According to r2SCAN, CoPt3Cu4 [P-1] has a near-Fermi-level density of states (DOS, window half-width ≈ 0.4 eV) of 0.444 states/eV per atom, a spin polarization near EF of -22.27 % and a largest atomic spin magnetic moment of 2.098 Bohr magnetons.

According to r2SCAN, ScZn3P3 [P6_3/mmc] (remark: has imaginary modes) has a high-frequency dielectric constant ε∞ of 13.8, a refractive index (RI) of 3.71, a double refraction of 0.016, a sub-bandgap reflectance of 0.332, an αel of 24.7 Å³ per formula unit and a frequency of the highest polar LO mode of 398 cm-1.

At the r2SCAN level, CoNi5Pt6 [Cmmm] shows a cobalt 3d occupation number per atom of 7.6, a barycentre of the filled part of the Co 3d band referenced to the Fermi energy of -2.98 eV, a nickel 3d occupation number per atom of 8.7, a barycentre of the filled part of the Ni 3d band referenced to the Fermi energy of -2.08 eV, a platinum 5d occupation number per atom of 9.0 and a barycentre of the filled part of the Pt 5d band referenced to the Fermi energy of -3.75 eV.

According to HSE06+D3, ScAlNb2Te6 [P-3m1] has a mean atomic volume of 26.6 Å^3/atom.

According to r2SCAN, the (100) face of NbNiGe [Pnma] (12.5 Å slab) has a surface energy per unit area of 2.72 J/m2.

According to r2SCAN, Co20Al3B6 [Fm-3m] has a partial DOS of Co 3d states at EF per eV and Co atom of 1.04, a partial DOS of Al 3p states at EF per eV and Al atom of 0.32 and a partial DOS of B 2p states at EF per eV and B atom of 0.24.

According to r2SCAN, CaSc2HfS6 [R3] has a density-of-states mass of conduction electrons of 9.6 m0, an effective density of states in the conduction band at 300 K of 7.4e+20 per cm³, an energy of the next conduction band above the lowest one of 0.02 eV, a hole effective mass mp* of 0.82 m0, a density-of-states mass md* for holes of 0.82 m0 and a 300 K effective density of valence-band states NV of 1.9e+19 per cm³.

According to r2SCAN, Cu2O3 [R-3c] (absolute temperature 300 K) has a κL of 28 W/(m·K), an isotopically pure lattice thermal conductivity of 29 W/(m·K), a κph with boundary scattering for 100 nm grains of 15 W/(m·K), a lattice thermal diffusivity (D_lat) of 8.4 mm²/s, a heat capacity at constant volume (Cv) of 3.39 MJ/(m³ K) and a heat-capacity-weighted anharmonic linewidth (% of frequency) of 0.91.

At the r2SCAN level, Cu2AlInO4 [R-3m] shows a G_VRH of 52.15 GPa, a Hill Young's modulus EH of 140.9 GPa, a single-crystal elastic constant C11 of 210.8 GPa, a single-crystal elastic constant C12 of 92.28 GPa and a single-crystal elastic constant C13 of 110.0 GPa.

At the r2SCAN level, Li2TlI3 [P-4m2] (3 GPa) shows an εs of 10.0.

At the r2SCAN level, delafossite CuAlO2 [R-3m] shows a bulk modulus K of 188 GPa. Measurements on it find a bulk modulus of 200 GPa (high-pressure X-ray diffraction).

At the r²SCAN+rVV10 level, Fr2SeCl6 [Fm-3m] shows an electric field gradient Vzz at Fr of 0.00 ×10²¹ V/m², an electric field gradient Vzz at Se of 0.00 ×10²¹ V/m², an electric field gradient Vzz at Cl of 21.6 ×10²¹ V/m², a quadrupole asymmetry parameter for chlorine of 0.00, an unsigned quadrupole coupling constant (QCC) of Cl of 42.7 MHz and a frequency of the uppermost Cl NQR line of 21.3 MHz.